Measurements on HgO (Pnma) find a = 6.613, b = 5.521, c = 3.522 Å (diffraction, on the paper's own axes). Measurements on unstrained HgO (Pnma) find a density of 11.14 g/cm³ (293 K, red form). When montroydite (HgO) (Pnma) (-1.6% uniaxial strain along [010]) is calculated with r2SCAN+D3(BJ), the lattice constant a is 6.706 Å, the b-axis length is 5.404 Å, the c-axis lattice parameter is 3.549 Å, the ρ is 11.19 g/cc, the mean nearest-neighbour distance is 2.059 Å and the shortest center-to-vertex distance in the O coordination polyhedron is 2.059 Å. We ran DFT (r2SCAN) on rhombohedral ZnInF6 (R-3, #148) and found that its lattice constant a is 5.107 Å, its c-axis lattice parameter is 14.00 Å, its ρ is 4.634 g/cc, its mean nearest-neighbour distance is 1.955 Å, its shortest center-to-vertex distance in the In coordination polyhedron is 2.074 Å and its distance from In to its farthest first-shell neighbor is 2.074 Å. In experiments on SrCO3 (Pnma), a = 5.11 Å (oP20, on the paper's own axes). When strontianite (SrCO3) (Pnma) is calculated with PBE+D3, the lattice constant a is 6.029 Å, the b-axis length is 5.129 Å and the c-axis lattice parameter is 8.429 Å. When CsB3O5 (P212121) is measured, a = 6.213, b = 8.521, c = 9.17 Å (diffraction, on the paper's own axes). When orthorhombic CsB3O5 (P212121, #19) is calculated with optB88-vdW, the lattice constant a is 6.191 Å, the b-axis length is 8.524 Å and the c-axis lattice parameter is 9.172 Å. When monoclinic Pb3S2Se (C2/c, #15) is calculated with DFT (r2SCAN), the lattice constant a is 7.396 Å, the b-axis length is 12.84 Å, the c-axis lattice parameter is 7.401 Å, the ρ is 7.670 g/cc, the mean nearest-neighbour distance is 2.984 Å and the angle between the a and c axes of the conventional cell is 109.5 degrees. When dolomite-type SrMgC2O6 is calculated with DFT (r2SCAN), the lattice constant a is 4.912 Å, the c-axis lattice parameter is 16.45 Å, the ρ is 3.361 g/cc, the mean nearest-neighbour distance is 1.491 Å, the shortest center-to-vertex distance in the Sr coordination polyhedron is 2.556 Å and the distance from Sr to its farthest first-shell neighbor is 2.556 Å. As measured, As2Se3 (C2/m) has a = 13.37, b = 3.73, c = 9.31 Å (powder, diffraction, on the paper's own axes). When monoclinic As2Se3 (C2/m, #12) is calculated with r2SCAN+rVV10, the lattice constant a is 13.68 Å, the b-axis length is 3.734 Å and the c-axis lattice parameter is 9.487 Å. We ran hybrid DFT (HSE06) on a gold-on-aluminum substitution in gahnite (ZnAl2O4) (substituted fraction x = 1/16) and found that its lattice constant a is 8.135 Å, its ⟨d⟩ from the doped site to its 6 NNs is 2.150 Å and its relative change in volume per atom is 2.035 %. We ran DFT (r2SCAN) on monoclinic Cs2RbKCd4P4 (C2/m, #12) and found that its lattice constant a is 23.19 Å, its b-axis length is 4.422 Å, its c-axis lattice parameter is 7.660 Å, its ρ is 4.316 g/cc, its mean nearest-neighbour distance is 2.940 Å and its angle between the a and c axes of the conventional cell is 109.2 degrees. When monoclinic HfTaNb2S8 (C2/m, #12) (+1% (100) biaxial strain) is calculated with r2SCAN+D3(BJ), the lattice constant a is 13.13 Å, the b-axis length is 3.464 Å, the c-axis lattice parameter is 12.00 Å, the ρ is 5.463 g/cc, the mean nearest-neighbour distance is 2.472 Å and the shortest center-to-vertex distance in the S coordination polyhedron is 2.426 Å. When V substituting for Ti (next to 2 Al, 12 Co and 2 Ti) in Ti2TaCo8Al (Pmm2) (1 in 4) is calculated with DFT (r2SCAN) (remark: doubtful), the lattice constant a is 4.670 Å, the b-axis length is 4.682 Å, the c-axis lattice parameter is 6.775 Å, the ⟨d⟩ from the doped site to its 16 NNs is 2.777 Å and the relative change in volume per atom is -0.119 %. Experiment gives Li3Sb (P63/mmc) a = 4.71 Å (Na3As type, high-temperature phase) and a density of 2.98 g/cm³ (α, Na3As type, X-ray density). We ran DFT (PBEsol) on hexagonal Li3Sb (P63/mmc, #194) and found that its lattice constant a is 4.643 Å, its c-axis lattice parameter is 8.258 Å, its ρ is 3.071 g/cc, its mean nearest-neighbour distance is 2.681 Å and its average distance from Sb to its 11 nearest neighbors is 2.873 Å. Measurements on ScPd2Pb (Fm-3m) find a = 6.63 Å (powder X-ray diffraction). When cubic ScPd2Pb (Fm-3m, #225) is calculated with DFT (r2SCAN), the lattice constant a is 6.648 Å. We ran DFT (r2SCAN) on monoclinic TlInSe (C2/m, #12) (+0.5% (001) biaxial strain) and found that its lattice constant a is 13.24 Å, its b-axis length is 4.261 Å, its c-axis lattice parameter is 7.781 Å, its ρ is 7.213 g/cc, its mean nearest-neighbour distance is 2.891 Å and its shortest center-to-vertex distance in the Tl coordination polyhedron is 3.045 Å. We ran DFT (r2SCAN) on Ge substituting for Al (next to 6 Al and 6 Nb) in Nb3Al5 (P4/mmm) (1 in 20) and found that its lattice constant a is 3.960 Å, its c-axis lattice parameter is 8.277 Å, its ⟨d⟩ from the doped site to its 12 NNs is 2.849 Å and its relative change in volume per atom is -0.157 %. When a vanadium-on-tungsten substitution in rhombohedral Ta2W2Mo (R-3m, #166) (substituted fraction x = 1/14) is calculated with DFT (r2SCAN), the lattice constant a is 4.548 Å, the c-axis lattice parameter is 13.78 Å, the ⟨d⟩ from the doped site to its 8 NNs is 2.761 Å and the relative change in volume per atom is -0.365 %. When trigonal Ca2PdAu3In2 (P3m1, #156) (at p = 4 GPa) is calculated with DFT (r2SCAN), the lattice constant a is 4.634 Å, the c-axis lattice parameter is 8.957 Å, the ρ is 10.04 g/cc, the mean nearest-neighbour distance is 2.832 Å, the shortest center-to-vertex distance in the Ca coordination polyhedron is 2.952 Å and the distance from Ca to its farthest first-shell neighbor is 3.480 Å. When monoclinic Ga2AlPAs2 (Cm, #8) is calculated with DFT (r2SCAN), the lattice constant a is 13.13 Å, the b-axis length is 3.960 Å, the c-axis lattice parameter is 5.600 Å, the ρ is 4.380 g/cc, the mean nearest-neighbour distance is 2.396 Å and the angle between the a and c axes of the conventional cell is 115.2 degrees. We ran DFT (r2SCAN) on V5Ni (P63/mmc) and found that its lattice constant a is 4.771 Å, its c-axis lattice parameter is 7.961 Å, its ρ is 6.631 g/cc, its mean nearest-neighbour distance is 2.492 Å, its shortest center-to-vertex distance in the V coordination polyhedron is 2.319 Å and its distance from V to its farthest first-shell neighbor is 3.101 Å. We ran r2SCAN+rVV10 on Ge3Si6C5 (R3m) (at 3 GPa) and found that its lattice constant a is 2.907 Å, its c-axis lattice parameter is 71.91 Å, its ρ is 4.227 g/cc, its mean nearest-neighbour distance is 1.974 Å, its shortest center-to-vertex distance in the C coordination polyhedron is 1.511 Å and its distance from C to its farthest first-shell neighbor is 1.931 Å. We ran DFT (r2SCAN) on orthorhombic BeHg4Se3S2 (Imm2, #44) (at p = 4 GPa) and found that its lattice constant a is 3.951 Å, its b-axis length is 4.003 Å, its c-axis lattice parameter is 30.21 Å, its ρ is 7.732 g/cc, its mean nearest-neighbour distance is 2.463 Å and its shortest center-to-vertex distance in the S coordination polyhedron is 2.195 Å. Experimentally, AuGa2 (Fm-3m) has a = 6.07 Å (fluorite type (C1)). We ran r2SCANh on fluorite-type AuGa2 and found that its lattice constant a is 6.070 Å. We ran hybrid DFT (HSE06) on orthorhombic CaZn2O3 (Immm, #71) (at p = 5 GPa) and found that its lattice constant a is 3.116 Å, its b-axis length is 4.195 Å, its c-axis lattice parameter is 10.25 Å, its ρ is 5.422 g/cc, its mean nearest-neighbour distance is 2.047 Å and its shortest center-to-vertex distance in the O coordination polyhedron is 1.922 Å. As measured, HoN (Fm-3m) has a = 4.87 Å (powder). When B1 HoN is calculated with r2SCAN+D4, the lattice constant a is 4.839 Å.